Calculated properties

r2SCAN run on manganese indium chromium sulfide MnInCrS4 in Imma, orthorhombic finished: elastic modulus c44 = 42.6 GPa, elastic modulus c55 = 41.8 GPa, elastic modulus c66 = 21.8 GPa
r2SCAN+rVV10 run on BaSrCu2 in P63mc finished: average Bader volume per Ba atom = 40.1 Å³, average Bader volume per Sr atom = 39.1 Å³, average Bader volume per Cu atom = 25.6 Å³
HSE06 run on SrGeN2 in I-42d, tetragonal finished: lowest ω_opt(Γ) (< 0 if imaginary) = 121.8 cm-1
r2SCAN run on SrCu2SiP in I4mm, tetragonal finished: absorption cross section per unit volume of a small sphere in water from 400 to 700 nm = 13 μm²/μm³, absorption cross section per unit volume of a small sphere in water from 700 to 1350 nm = 10 μm²/μm³
HSE06 run on cadmium zinc selenide CdZn2Se3 in Cc, monoclinic finished: ε_inf = 6.08, refractive index = 2.47, birefringence = 0.013, reflectivity below the band gap = 0.179, electronic polarisability = 21.8 Å³ per formula unit
r2SCAN+rVV10 run on monolayer WSi2N4 on TiTe2 finished: unrelaxed W_sep = 0.280 J m⁻², height of the monolayer above the substrate surface = 3.57 Å, contact work function = 5.03 eV, vacuum level shift on adding the 2D layer = -0.168 eV
a dielectric-dependent hybrid + spin-orbit coupling run on SrHf0.75Ti0.25O3–PbTiO3 heterointerface, strained to SrHf0.75Ti0.25O3 (001) (remark: this method failed a lab check: barrier for electrons) finished: barrier height for electrons going from SrHf0.75Ti0.25O3 to PbTiO3 = -1.135 eV
r2SCAN+rVV10 run on monoclinic Ta2Te3 (20-1) grown on tetragonal AgInS2 (101) (remark: this method failed a lab check: work of separation) finished: separation work = 0.32 J m⁻²
PBEsol run on ordered LiGaS0.5Se1.5 in C2, monoclinic finished: incompressibility = 40 GPa
HSE06 run on Nb-Au compound Nb3Au2 in I4/mmm, tetragonal, uniaxial ε_[100] = +3%, ε⊥ = 0 finished: calculated E_gap = 0.0 eV
r2SCAN+rVV10 run on C2H8Cl3CuN in C2/c finished: electron DOS effective mass = 18 m0, conduction-band effective DOS at room temperature = 1.9e+21 cm^-3, E(next same-spin CB) − E(lowest CB) = 0.00 eV, effective mass of holes = 31 m0, hole density-of-states effective mass = 12 m0, Nv at room temperature = 1.1e+21 cm^-3
r2SCAN run on Zr3Tc2Cu in P4/mmm finished: λ at the reflectance dip = 660 nm, reflectivity at the dip wavelength = 47 %
r2SCAN run on barium platinum indium oxide Ba2PtInO6 in R-3m, rhombohedral, Pt 4f XPS peak, reference: platinum, in space group 225 finished: core-level binding energy referenced to the Fermi level = 72.85 eV, shift in binding energy = 1.78 eV, initial-state CLS = 1.64 eV, final-state part of the XPS binding energy shift = 0.15 eV
r2SCAN run on Rh-Ir-Cu compound Rh4IrCu in C2/m, monoclinic finished: mean atomic volume = 14 Å³ per atom
PBEsol+DMFT run on titanium rhodium nickel antimonide Ti2RhNiSb2 in R3m, rhombohedral finished: largest screened d-shell local moment in the paramagnetic phase = 0.364 μ_B, instantaneous d-shell moment (maximum over sites) = 1.658 μ_B
r2SCAN+rVV10 run on amorphous Al40Sn40In20 oxide (remark: a learned potential made the glass) finished: high-frequency dielectric constant = 3.73, static dielectric constant κ = 13.1
r2SCAN run on Cd2(SO4)(OH)2(110) in C2/c, monoclinic finished: surface formation energy = 0.5 J m⁻²
r2SCAN run on NaGd2Al3Si2O12 in I41/acd, tetragonal finished: volumetric mass density = 5.19 g/cm3, formation energy ΔEcp relative to the most competing phases = 40 meV per atom, E_coh per atom = 6.43 eV atom⁻¹
PBEsol run on Gd-Fe-In compound Gd3FeIn in Pm-3m, cubic finished: mean atomic volume = 26 Å³ per atom
r2SCAN+rVV10 run on yttrium gold sulfide YAu3S3 in Im-3, cubic finished: volumetric mass density = 7.93 g/cm3, formation energy ΔEcp relative to the most competing phases = 85 meV per atom, E_coh per atom = 4.39 eV atom⁻¹
WC run on Ti-Fe-Ni-Al compound TiFeNiAl in F-43m, cubic finished: net spin moment = 0.1 μB/atom
BEEF-vdW run on AgBiP2Se6 in R-3, rhombohedral finished: lattice parameter along the a axis = 6.823 Å, lattice constant c = 43.332 Å; vs measured: a = 6.652, c = 39.615 Å (single crystal, 298 K, single-crystal X-ray diffraction)
r2SCAN+rVV10 run on bismuth gallium aluminum selenide BiGaAlSe4 in P4/nnc, tetragonal finished: hole effective mass in the ab plane = 1.3 m0, hole effective mass along the c axis = 5.0 m0
r2SCAN run on cobalt silicide Co3Si in Pnma, orthorhombic finished: magnetization = 0.12 T, spin polarization ratio at the Fermi level = -30 %